First-principles data

## Pt$_{5}$IrLa$_{6}$ [C2/m]
r²SCAN results
E$_{form}$: -1.16 eV per atom

## Ti$_{2}$P$_{2}$O$_{9}$ [P2$_{1}$/c], -1.6% uniaxial strain parallel to [010]
HSE06 results
V/N: 15.2 Å3/atom
observed: unstrained Ti2P2O9 (P-1): volume 14.88 Å³/atom (diffraction)

## BaSrPt10 [Pmmm]
r²SCAN results
CIELAB lightness L*: 84
CIELAB red-green coordinate a*: -2
b* coordinate in CIELAB colour space: 1
CIELAB chroma C*: 2

## Fe$_{2}$Ba$_{3}$O$_{6}$ [I4/mmm]
r²SCAN+U results
E$_{hull}$: 0.0 meV/atom
density: 5.98 g/cm^3

## MoCu$_{2}$Se$_{4}$ [P$\bar{4}$2m]
r²SCAN+rVV10 results
B/G: 1.63
compressional wave velocity: 3.08 km/s
sound velocity v$_{T}$ (shear mode): 1.79 km/s
mean sound velocity v$_{m}$: 1.98 km/s
Debye characteristic temperature: 206 K
κ$_{min}$: 0.45 W/(m K)

## VRu$_{2}$Si [Fm$\bar{3}$m]
revPBE+D3 results
remark: in its own antiferromagnetic order
net magnetic moment μ: 0.00 μB per atom

## Co25Si9 [P-3]
r²SCAN results
E$_{form}$: -0.22 eV per atom

## C$_{20}$H$_{34}$N$_{6}$NiO$_{4}$ [P$\bar{1}$]
r²SCAN+rVV10 results
B/G: 1.99
compressional wave velocity: 4.22 km/s
sound velocity v$_{T}$ (shear mode): 2.32 km/s
mean sound velocity v$_{m}$: 2.58 km/s
Debye characteristic temperature: 384 K
κ$_{min}$: 1.2 W/(m K)

## CrCoF$_{5}$ [Immm]
r²SCAN+U results
Co 3d electron count per atom (filled states): 7.1
occupied Co 3d band center relative to the valence band maximum: -2.53 eV
Cr 3d electron count per atom (filled states): 3.8
occupied Cr 3d band center relative to the valence band maximum: -2.19 eV
F 2p electron count per atom (filled states): 5.7
occupied F 2p band center relative to the valence band maximum: -3.93 eV

## CrScNa$_{2}$S$_{4}$ [P2/m]
r²SCAN shifted to the HSE06 gap results
calculated offset of the absorption onset above the band gap: 0.31 eV
photon energy hν at the 10 per micron onset of direct absorption: 2.86 eV
direct optical absorption coefficient α at λ = 589 nm: 0.00 per μm
photovoltaic efficiency limit of a 0.5 μm film from direct optical transitions: 8.6 %

## C$_{4}$H$_{3}$O$_{2}$N$_{2}$I [P2$_{1}$]
r²SCAN+rVV10 results
calculated E$_{g}$^dir: 3.33 eV
calculated band-gap energy (incl. SOC): 3.19 eV

## FeSrO$_{2}$Br [C2/m]
HSE06 results
calculated E$_{g}$^dir: 3.64 eV

## La$_{4}$N$_{2}$S$_{3}$ [C2/m], 600 K
r²SCAN+rVV10 results
lattice thermal conductivity κ$_{L}$ in the a direction: 2.3 W/(m K)
lattice thermal conductivity along [010]: 4.2 W/(m K)
κ$_{L}$,c: 2.9 W/(m K)

## FeCrB$_{2}$ [Pmc2$_{1}$]
r²SCAN with spin–orbit coupling results
total spin magnetisation (μ₀M_spin): 1.25 T

## InRuCa$_{2}$ [Fm$\bar{3}$m]
r²SCAN results
largest local moment: 0.93 Bohr magnetons
net magnetization: 0.00 T
magnitude of the spin polarization at the Fermi level: 0.00 %
energy by which FM order is favored over the best competing order: -27 meV per magnetic atom

## AuIn$_{0.524}$Al$_{1.476}$ [Fm$\bar{3}$m], random solid solution
r²SCAN results
heat of mixing: 44.3 meV/atom
symmetric Margules parameter W: 0.343 eV per shared site
density: 8.44 g/cm^3
relative volume of mixing ΔV$_{mix}$/V$_{Vegard}$: 0.1 %

## Ga$_{3}$PdSc$_{4}$ [P4/mmm], neutral Sc$_{\mathrm{Ga}}$ center (site 2 of 2), 32-atom supercell, elemental reference states
PBEsol results
formation energy E$_{f}$: 1.73 eV

## Ni$_{2}$Ti [Immm]
MEAM (force field) results
remark: doubtful: it relaxed to a cell whose proportions differ from the given one's by over 8%
bulk elastic modulus: 137 GPa

## AuPd$_{2}$Ni [R$\bar{3}$m]
r²SCAN results
Pd quadrupolar coupling magnitude: 80.6 MHz
highest Pd NQR frequency: 24.2 MHz

## GdP5 [P21/m], at 300 K
r²SCAN results
frequency below which phonons contribute 50% of κ$_{L}$: 51 cm-1
frequency below which phonons contribute 90% of κ$_{L}$: 131 cm-1

## Ba$_{3}$BO$_{3}$P [P6$_{3}$/mmc]
r²SCAN results
centre wavenumber of the strongest Raman band: 128 cm-1
percent of the area under the Raman spectrum due to the strongest band: 72
Raman scattering efficiency S of the strongest mode: 230 ×10⁻⁹ per cm per sr
total Raman scattering efficiency: 320 ×10⁻⁹ per cm per sr
average electronic dielectric constant: 4.69

## beta-MoAg$_{2}$O$_{4}$
HSE06 results
calculated E$_{g}$^dir: 3.59 eV
calculated band-gap energy (incl. SOC): 3.51 eV
observed: optical gap 3.38 eV (the highest of five samples, the lowest being 3.30 eV, at an unstated temperature, by diffuse reflectance, on a powder)

## Cr$_{2}$CeK$_{3}$O$_{8}$ [Cm]
r²SCAN+U results
electron DOS effective mass: 3.8 m_e
effective density of states at the conduction band edge at room temperature: 1.8e+20 cm^-3
energy of the next same-spin conduction band above the lowest conduction band: 0.36 eV
opposite-spin CB edge relative to the overall CB minimum: 0.60 eV
hole effective mass: 7.6 m_e
hole density-of-states effective mass: 11 m_e

## Co3Cu2Ga8 [Cmmm]
r²SCAN results
E$_{form}$: -0.13 eV per atom